According to r²SCAN with HSE06 band edges, In on Zn's site in CuZn2AlS4 (space group I-42m) (in the growth that favours it most) has a formation energy at the VBM for charge state +1 of -0.95 eV and a formation energy at the VBM for charge state -1 of 4.23 eV.
At the r²SCAN+rVV10 with HSE06 band edges level, H in an interstitial position in Tl2SiS3 (space group P-1, #2) shows an E(+/-) - E_VBM of 1.36 eV and an E_CBM - E(+/-) of 1.28 eV.
At the r²SCAN level, Ta2Pt9Ni (space group P4/mmm) (remark: doubtful) shows an E_form of -0.56 eV atom⁻¹.
According to r²SCAN+rVV10, YBiSe3 (space group R3m, #160) (at T = 300 K) has a frequency at 50% cumulative lattice thermal conductivity of 33 cm⁻¹ and a frequency at 90% cumulative lattice thermal conductivity of 88 cm⁻¹.
According to HSE06 + SOC, PdSi3P2 (space group P1, #1) has a thermopower S (undoped, T = 300 K) of -121 μV/K, a thermopower S (undoped, T = 600 K) of -59 μV/K and a thermopower S (undoped, T = 900 K) of -60 μV/K.
At the HSE06+D3 level, anti-Ruddlesden-Popper Ca4P2O shows a total magnetic moment per atom of 0.00 μ_B/atom.
According to PBE0-1/3+SOC, Li3H2F (space group Immm, #71) has a computed min. direct gap of 7.597 eV, an arithmetic mean of the Voigt and Reuss shear moduli of 46.28 GPa, a VRH Young's modulus of 104.9 GPa, a ν_VRH of 0.133, a longitudinal acoustic velocity (polycrystalline average) of 8.692 km/s and a S-wave velocity of the polycrystalline material of 5.654 km/s.
According to r²SCAN+rVV10, Pnma Cr3C(010) on I-42m V3S(101) has a work of separation of 5.26 J m-2, a minimum interfacial distance of 2.26 Å and a work function of Cr3C minus that of V3S of 0.187 eV.
According to HSE, GaAl3N4 (space group Amm2) (-1.5% biaxial strain in the (001) plane, other dimensions held) has a computed min. direct gap of 4.546 eV. In the lab, Al0.75Ga0.25N (alloy, wurtzite, P63mc) shows a band gap of 5.25 eV (film, 300 K, deep-UV photoluminescence).
According to r²SCAN+rVV10 shifted to the HSE06 gap, C8H12N2O3 (space group P21, #4) has a direct optical absorption onset E_onset at 1 μm⁻¹ of 7.04 eV, a computed energy difference ΔE (absorption onset minus band gap) of 0.20 eV, a direct optical absorption onset E_onset at 10 μm⁻¹ of 7.50 eV, a direct-transition absorption coefficient α(589 nm) of 0.00 per μm and an ideal PCE at 0.5 μm absorber thickness (direct transitions only) of 0.0 %.
At the r²SCAN level, Rh4GaAs (space group Pmc21) shows a bare Drude plasma energy of 2.49 eV, a lowest bare plasma energy over all polarisations of 2.32 eV, a ħω of the lowest plasmon of 22.46 eV, a Q_LSP (−ε′/ε″) at 633 nm of 0.11, a solar absorptivity of the opaque material of 39 % and a visible light transmittance of a 10 nm film of 19 %.
At the HSE level, LiRhS2 (space group P-3m1, #164) (+3% [0001]/[1-100] shear strain) shows a computed band gap of 1.84 eV.
According to r²SCAN, HfZrMoRh (space group P4mm, #99) has a volume-normalised absorption cross-section of a small spherical particle in water over 400–700 nm of 13 μm²/μm³ and a volume-normalised absorption cross-section of a small spherical particle in water over 700–1350 nm of 4.4 μm²/μm³.
According to r²SCAN, Ni3AuC (space group Pm-3m, #221) has a Ni 3d contribution to N(EF) in states per eV per Ni atom of 0.57, an Au 5d contribution to N(EF) in states per eV per Au atom of 0.089 and a C 2p contribution to N(EF) in states per eV per C atom of 0.41.
According to r²SCAN, Sc6PdP2Se3 (space group C2/m) has a C46 of -9.6 GPa.
According to r²SCAN + SOC, conduction electrons in NaCu3Te2 (space group R-3m, #166) (remark: The undoped crystal's own electrons and holes change the coefficient by 10 μV/K or more up to 10¹⁸ per cm³ at 600 K and up to 10¹⁹ at 900 K, and the second set's often at heavier doping and lower temperature too. Those values hang on the gap, and on giving electrons and holes the same relaxation time. r2SCAN usually makes a gap too narrow. HSE06 gives these bands a gap of 0.79 eV) has a largest ratio of power factor to scattering time at 300 K of 11 ×10¹⁰ W/(m K² s), a largest ratio of power factor to scattering time at 600 K of 36 ×10¹⁰ W/(m K² s) and a largest ratio of power factor to scattering time at 900 K of 67 ×10¹⁰ W/(m K² s).